First-principles data

Crystal & Space group & measured & Functional & K$_{0}$ [GPa] \\
\hline
TiOCl & Pmmn & bulk modulus = 31 GPa (orthorhombic layered oxyhalide, ambient-pressure phase, 300 K, synchrotron x-ray powder diffraction) & r²SCANh & 30 \\
SrPbCl6 & R-3 & - & optPBE-vdW & 13 \\
scheelite-type yttrium orthovanadate & - & bulk modulus = 138 GPa (powder, high-pressure XRD) & r2SCAN meta-GGA & 155 \\
LaPtAl3 & I4mm & - & PET-OMAD-S (machine-learned potential) & 89 \\